Calculated properties

We ran r2SCAN on SrCaRh2Zn (Imm2) (remark: metallic, and in good metals electrons carry most of the heat) and found that its bulk over shear modulus is 2.62, its longitudinal sound speed is 4.24 km/s, its transverse sound speed is 2.14 km/s, its mean sound speed is 2.39 km/s, its Debye temperature is 257 K and its minimum lattice thermal conductivity is 0.62 W/(m K).

When positive charge carriers (holes) in barium hexafluoroantimonate (BaSb2F12) (P-1, No. 2) is calculated with HSE06 + spin-orbit coupling (remark: The holes are so heavy that they may hop rather than move in bands, which the calculation assumes), the Seebeck coefficient at 900 K (doping 1e+18 per cm³) is 919 μV/K, the Seebeck coefficient at 900 K (doping 1e+19 per cm³) is 721 μV/K, the Seebeck coefficient at 900 K (doping 1e+20 per cm³) is 523 μV/K and the Seebeck coefficient at 900 K (doping 1e+21 per cm³) is 325 μV/K.

We ran HSE06 on palmierite-type strontium orthovanadate (ε_biax = +1.5% in the (10-10) plane) and found that its theoretical band gap is 5.2 eV. When unstrained Sr3V2O8 (R-3m) is measured, the band gap is 3.45 eV (powder, 295 K, UV-visible diffuse reflectance).

We ran r2SCAN on CaCuAl (Pbcm, No. 57) and found that its mean Bader charge (Ca) is 1.29 e, its mean Bader charge (Cu) is -1.61 e and its mean Bader charge (Al) is 0.32 e.

We ran HSE06 on VO(SO4) (P-1) and found that its theoretical band gap is 1.7 eV.

We ran r²SCAN+rVV10 with HSE06 band edges on O on Cl's site in Mg(NH3)2Cl2 (C2/m) (remark: The perfect crystal gains by a distortion that a defect or a carrier set off in another calculation, so it is probably unstable at 0 K, and these numbers are for the undistorted form) and found that its unpaired electrons (charge +1) is 0.00, its unpaired electrons (charge 0) is 1 and its unpaired electrons (charge -1) is 0.00.

When CuAuTe2Se2 (P2/c, No. 13) is calculated with r2SCAN, the interband ε2 (0.5 eV) is 13, the interband ε2 (0.75 eV) is 23, the interband ε2 (1 eV) is 30, the interband ε2 (1.25 eV) is 29, the interband ε2 (1.5 eV) is 23 and the interband ε2 (2 eV) is 17.

When positive charge carriers (holes) in Zr3GeO8 (I-42m, No. 121) is calculated with HSE06 + spin-orbit coupling, the Seebeck coefficient at 900 K (doping 1e+18 per cm³) is 850 μV/K, the Seebeck coefficient at 900 K (doping 1e+19 per cm³) is 652 μV/K, the Seebeck coefficient at 900 K (doping 1e+20 per cm³) is 454 μV/K and the Seebeck coefficient at 900 K (doping 1e+21 per cm³) is 259 μV/K.

We ran LDA on WMo2S2Te4 (P3m1, No. 156) (remark: doubtful: so small a gap may close between the k-points) and found that its theoretical band gap is 0.0 eV.

We ran r²SCAN+rVV10 on GaF3(01-12)/BAs(110) and found that its work of separation is 0.917 J/m², its shortest distance across is 1.44 Å and its interface dipole is 1.88 eV.

When Sm2MgS4 (Fd-3m) is calculated with r²SCAN+rVV10, the density is 4.18 g/cm³ and the energy above competing phases is 90 meV/atom.

We ran vdW-DF-cx on Ni3Ti-type HfPd3 and found that its energy of formation is -0.9 eV/atom. In experiments on it, the formation enthalpy is -354 kJ/mol, or -0.917 eV per atom.

We ran r2SCAN on Sc5MgAu6 (Immm, No. 71) and found that its shear modulus is 38.9 GPa, its Young's modulus is 104 GPa, its Poisson ratio is 0.34, its density is 10.3 g/cm³, its hydrostatic bulk modulus is 107 GPa and its universal anisotropy index is 0.51.

We ran r²SCAN+rVV10 on Eu4As2O (I4/mmm, No. 139) and found that its mean Bader basin volume (Eu) is 21.0 Å³, its mean Bader basin volume (As) is 39.5 Å³ and its mean Bader basin volume (O) is 12.8 Å³.

We ran HSE06 on In on Hf's site next to interstitial Li in monoclinic HfO2 (P21/c) and found that its net spin moment (charge +1) is 1 μB and its net spin moment (charge 0) is 0 μB.

We ran HSE06 on SrBiAsO6 (P312, No. 149) (ε_biax = -2.4% in the (0001) plane) (remark: without LO-TO splitting) and found that its top optical phonon is 702 cm-1.

When positive charge carriers (holes) in ordered Hg0.2Cd0.8Te (R3m, No. 160) is calculated with HSE06 + spin-orbit coupling, the Seebeck coefficient at 300 K (doping 1e+18 per cm³) is 400 μV/K, the Seebeck coefficient at 300 K (doping 1e+19 per cm³) is 214 μV/K and the Seebeck coefficient at 300 K (doping 1e+20 per cm³) is 75 μV/K.

We ran r2SCAN on Y3HfZn10 (Immm, No. 71) and found that its volume is 18 Å³/atom.

When Rb5UO5 (C2/m) is calculated with r²SCAN+U, the electrons per atom (filled shells, O 2p) is 4.8 and the band centre from the Fermi level (filled shells, O 2p) is -3.42 eV.

We ran r²SCAN+U on Ra2NiPoO6 (R-3m, No. 166) and found that its electron mass (in the ab plane) is 0.44 m_e and its electron mass (along c) is 0.63 m_e.

When wolframite-type iron(II) tungstate is calculated with r2SCAN, the refractive index at 193 nm is 1.785. Experiment gives it a refractive index of 2.305 (ferberite, single listed value for biaxial crystal).

We ran r2SCAN on MgNi (Pm-3m) and found that its mean Bader basin volume (Mg) is 5.3 Å³ and its mean Bader basin volume (Ni) is 22.1 Å³.

When Lu3O4Br (Cmcm, No. 63) is calculated with r2SCAN, the electron density of states mass is 0.38 m_e, the effective density of conduction states at 300 K is 5.8e+18 per cm³, the distance to the next conduction band is 0.81 eV, the hole mass is 3.2 m_e, the hole density of states mass is 3.2 m_e and the effective density of valence states at 300 K is 1.4e+20 per cm³.

When Na2CrHf2S6 (C2/m) is calculated with r2SCAN, the energy above hull is 7 meV/atom, the cohesive energy is 4.87 eV/atom, the density is 4.57 g/cm³ and the formation energy with spin-orbit coupling is -1.590 eV/atom.